DFT results

HSE06 run on Zr4O2N3F3 (P1) finished: computed VBM–CBM gap = 3.68 eV
PBEsol run on RhPtTi2 (P4/mmm, #123) finished: density of electronic states g(E) within roughly 0.2 eV on either side of the Fermi level = 1.204 states/eV per atom, Fermi-surface average of vF = 3.372 10⁵ m/s
r2SCAN run on CoOsBe4 (P321, #150) finished: volume = 9.9 Å³/atom
optB86b-vdW run on protactinium (R-3m, #166) finished: ρ_calc = 15.45 g/cm3, D(EF) = 2.316 per eV per atom; vs experimental value: Pa (bct, I4/mmm): density 15.4 g/cm³
PBEsol run on NbRhCoAl (P4mm, #99) finished: density of electronic states g(E) within roughly 0.2 eV on either side of the Fermi level = 0.653 states/eV per atom, Fermi-surface average of vF = 4.270 10⁵ m/s, Hill-averaged shear modulus GH = 103.7 GPa, modulus of elasticity (Hill average) = 268.8 GPa, C11 = 354.9 GPa, C12 = 131.4 GPa
PBEsol run on shandite (Ni3Pb2S2) finished: electrical resistivity due to phonon scattering at 300 K along the least resistive direction = 86.24 micro-ohm cm, ratio of the largest to the smallest principal resistivity = 1.15, resistivity due to phonon scattering at 77 K, calculated with Ziman's formula = 18.21 micro-ohm cm, temperature coefficient of the phonon-limited resistivity at 300 K = 0.36 % per K, electron mean free time in the Drude model at 300 K = 13.4 fs, Drude plasma frequency ωp from PBEsol = 1.97 eV
PBEsol run on Pt2GeSi (P4mm), neutral Pt-on-Ge antisite, 32-atom cell finished: average outward displacement of the defect's nearest neighbors = 0.116 Å, maximum host-atom displacement = 0.238 Å
PBE run on Sc2Ni2Sn (P4/mbm) finished: formation energy from the elements = -0.61 eV per atom
PBE run on TaNb2 (I4/mmm, #139) finished: volume = 18.1 Å³/atom
PBEsol run on Mg2SiSe4 (Fd-3m, #227) finished: minimum optical phonon frequency ω_min at the Γ point (imaginary modes negative) = 63.51 cm-1
r2SCAN run on ZrTiAs (I4/mmm, #139), (001) surface finished: r2SCAN H2(g) dissociative chemisorption barrier = 0.00 eV, r2SCAN E_act for H2_ads dissociation = 0.13 eV, r2SCAN transition-state energy for H2 dissociation = -0.13 eV, adsorption energy of intact H2 (r²SCAN) = -0.26 eV, r2SCAN energy of H2 fragments coadsorbed on neighboring sites = -1.13 eV
r2SCAN run on PtAu4 (I4/m, #87) finished: computed VBM–CBM gap = 0.00 eV
PBEsol run on Li2O (Fm-3m), +1% biaxial strain in the (001) plane (remark: doubtful) finished: Tr(κL)/3 at 300 K = 16.77 W m⁻¹ K⁻¹, 300 K lattice thermal conductivity (LTC) transverse to the c axis = 16.91 W m⁻¹ K⁻¹, lattice thermal conductivity κL along c at 300 K = 16.50 W m⁻¹ K⁻¹, mean κ_lat of the monoisotopic crystal at T = 300 K = 17.20 W m⁻¹ K⁻¹
PBEsol run on MgBe2N2 (P-3m1), +1% uniaxial strain along [0001] finished: minimum optical phonon frequency ω_min at the Γ point (imaginary modes negative) = 314.5 cm-1, Tr(κL)/3 at 300 K = 38.41 W m⁻¹ K⁻¹, 300 K lattice thermal conductivity (LTC) transverse to the c axis = 44.74 W m⁻¹ K⁻¹, mean κ_lat of the monoisotopic crystal at T = 300 K = 40.23 W m⁻¹ K⁻¹
HSE06 run on lithium fluoride finished: computed direct gap Eg^dir = 11.67 eV; vs experimental value: band gap 14.0 eV (rock-salt, approximate)
linear response in PBEsol run on CoCuBe2 (P4/mmm, #123) finished: electron-phonon coupling constant = 0.20
GLLB-SC run on zinc-blende GaP (F-43m), at 2 GPa finished: direction-averaged hole mass mh (harmonic mean) = 0.247 m_0; vs experimental value: GaP (F-43m) at ambient pressure: hole mass 0.6 m_e (single value)
PET-OMAD-S (machine-learned potential) run on LaY3S4 (Pm-3m, #221) finished: K0 = 93 GPa
r2SCAN run on NaCl-type gadolinium mononitride finished: maximum local moment m_max = 6.93 μ_B, magnetisation μ0M = 2.65 T, absolute value of the spin polarization at EF = 100 %, ferromagnetic stabilization energy relative to the lowest competing magnetic order = 10.4 meV per magnetic atom; vs experimental value: saturation moment per atom 3.3 μB (0 K); GdN (Fm-3m): ordered moment 7 μB (film, 79.4 nm, for Gd, SQUID saturation magnetisation)
r2SCAN run on ScFeGe (P-62m, #189) finished: net magnetization = 0.00 μ_B/atom
r2SCAN run on GdCu2Si2 (I4/mmm, #139) finished: K0 = 123 GPa
LDA run on rutile stannic oxide (P4_2/mnm, #136), biaxial ε∥ = +2.25%, (001) plane finished: direction-averaged hole mass mh (harmonic mean) = 1.498 m_0, total energy per atom referenced to zero strain = 11.07 meV per atom, mean in-plane stress σ∥ (positive = tensile) = 6.468 GPa
LDA run on trirutile magnesium antimonate, V(Sb) (q = 0) defect, 36-atom supercell, referenced to the pure elements (remark: doubtful: it includes the strain energy of another functional's geometry) finished: formation enthalpy = 14.48 eV
r2SCAN+rVV10 run on PdP4S4 (P4_2/n, #86) finished: ρ_calc = 3.25 g/cm3, decomposition energy (negative if stable) = 160 meV per atom, energy of cohesion = 3.59 eV per atom, D(EF) = 0.02 per eV per atom
the learned potential PET-MAD, at its own relaxed structure and not DFT's run on LiPdGe (P4/nmm) finished: mean atomic volume of the MLFF-optimized structure = 17.09 Å³/atom, ML-potential energy of formation for structures optimised with the same potential = -0.461 eV per atom, MLIP energy above competing phases (MLIP-relaxed structures) = 84 meV per atom
r2SCAN+rVV10 run on Mn(OH)3 (P1) finished: maximum local moment m_max = 3.85 μ_B
r2SCAN+rVV10 run on TlBiO2 (P2/c, #13) finished: net magnetization = 0.00 μ_B/atom
r2SCAN run on BaAc2PtO5 (P4/mbm, #127) finished: net magnetization = 0.00 μ_B/atom
r2SCAN+rVV10 run on Ba4Ti3SnO12 (Cm), no spin finished: ρ_calc = 6.40 g/cm3, energy of cohesion = 6.32 eV per atom
HSE06 run on Mg3TeO6 (R3) finished: computed direct gap Eg^dir = 5.30 eV, ρ_calc = 4.67 g/cm3, decomposition energy (negative if stable) = 16 meV per atom; vs experimental value: Mg3TeO6 (rhombohedral Mg3TeO6 type, R-3): density 4.47 g/cm³ (X-ray density)
r2SCAN+rVV10 run on alpha-calcium pentafluoroaluminate finished: low-frequency dielectric constant = 5.6
r2SCAN run on NiTiN (P4/nmm, #129) finished: ρ_calc = 6.60 g/cm3, decomposition energy (negative if stable) = 122 meV per atom, energy of cohesion = 5.88 eV per atom, D(EF) = 0.60 per eV per atom